Simulation summary

VYB4 (Pbam); PBEsol; resistivity at 300 K 40.0 μΩ cm
NbZrSe4 (I-4m2), -0.5% uniaxial strain along [001]; PBEsol; resistivity at 300 K 148.5 μΩ cm
Co6Ge2B (Amm2); PBEsol; resistivity at 300 K 170.0 μΩ cm
Ni7Pt (Fm-3m); PBEsol; resistivity at 300 K 3.3 μΩ cm
ordered ZrSb0.5P0.5 (P6_3/mmc); r²SCAN; resistivity at 300 K 30.0 μΩ cm
Mo2TaZr (Fm-3m), on the lattice of ZrTaNb2; PBEsol; resistivity at 300 K 16.0 μΩ cm
CuBaGe2 (R-3m), on the lattice of BaPdGe2; PBEsol; resistivity at 300 K 64.4 μΩ cm
CuNb (P4/mmm), on the lattice of NbPt; PBEsol; resistivity at 300 K 18.7 μΩ cm
Zr2CS MAX phase; PBEsol; resistivity at 300 K 13.1 μΩ cm [measured: resistivity 176 μΩ cm (211 MAX phase, hexagonal, ceramic, 99.2% dense, 293.15 K, four-probe)]
SrHg2In2 (I4/mmm); PBEsol + spin-orbit coupling; resistivity at 300 K 20.0 μΩ cm
Al2Rh3Ta (P4/mmm); r²SCAN; resistivity at 300 K 8.4 μΩ cm
AlVCo2 (Fm-3m); PBEsol; resistivity at 300 K 15.0 μΩ cm